First-principles data

Cr2TaNbSe8 (space group Pm, #6) / MS2 (remark: doubtful: it includes the strain energy of another functional's geometry) / formation enthalpy: -0.72 eV atom⁻¹
NaPb2SbS4 (space group Cm, #8) / r2SCAN+rVV10 / formation enthalpy: -0.73 eV atom⁻¹
ScGaSeS2 (space group Pmn21) / DFT-r2SCAN / formation enthalpy: -1.46 eV atom⁻¹
Ca2ZrTiO6 (space group R3m, #160) / SevenNet-0 (machine-learned potential) / formation enthalpy: -3.12 eV atom⁻¹
Ta3Ru2Ti (space group P4/mmm) / DFT-PBEsol / formation enthalpy: -0.27 eV atom⁻¹
Mg2OsH4 (space group Cmcm) / r2SCANh / formation enthalpy: -0.40 eV atom⁻¹
KCoCl3 (space group C2/c) / r2SCAN+rVV10 / formation enthalpy: -1.41 eV atom⁻¹
LiAuSn (space group P63/mmc) / MACE-MPA-0 (machine-learned potential) / formation enthalpy: -0.44 eV atom⁻¹
Li2H (space group P-3m1) / optB86b-vdW / formation enthalpy: -0.27 eV atom⁻¹
WMoCuAl5 (space group P4/mmm, #123) / PET-OMat-S (machine-learned potential) / formation enthalpy: -0.18 eV atom⁻¹
RuGa2 (space group Fddd, #70) / DFT-PBE / formation enthalpy: -0.39 eV atom⁻¹ [experimental value: formation enthalpy -0.425 eV per atom (by direct synthesis calorimetry)]
Cu2GaSe2I (space group Cmc21) / r2SCAN+rVV10 / formation enthalpy: -0.38 eV atom⁻¹
Hf2TaC2N (space group P-3m1) / PET-OMAD-S (machine-learned potential) / formation enthalpy: -1.29 eV atom⁻¹
CrOsO4 (space group Pnc2, #30) / r2SCAN+U / formation enthalpy: -1.70 eV atom⁻¹
BaZn(BF4)F3 (space group P21) / r2SCAN+rVV10 / formation enthalpy: -3.32 eV atom⁻¹
CrOsF8 (space group C2/m, #12) / r2SCAN+U / formation enthalpy: -2.25 eV atom⁻¹
Li2BiSbO6 (space group R3, #146) / DFT-r2SCAN / formation enthalpy: -1.56 eV atom⁻¹
Ge2BiSb3Te8 (space group Cm, #8) / rev-vdW-DF2 / formation enthalpy: -0.13 eV atom⁻¹
Cs2LiInF6 (space group P-3m1, #164) / DFT-r2SCAN / formation enthalpy: -2.98 eV atom⁻¹
Li2Tl2OBr2 (space group I4/mmm) / rev-vdW-DF2 / formation enthalpy: -1.20 eV atom⁻¹
AuCu2In (space group P-3m1, #164) / DFT (LDA) / formation enthalpy: 0.14 eV atom⁻¹
Tl3MoCl5 (space group C2) / r2SCAN+U+rVV10 / formation enthalpy: -1.10 eV atom⁻¹
Li3Mn6As5 (space group Imm2, #44) / DFT-r2SCAN / formation enthalpy: -0.56 eV atom⁻¹
MgGeB2O6 (space group C2/c, #15) / DFT-r2SCAN / formation enthalpy: -2.42 eV atom⁻¹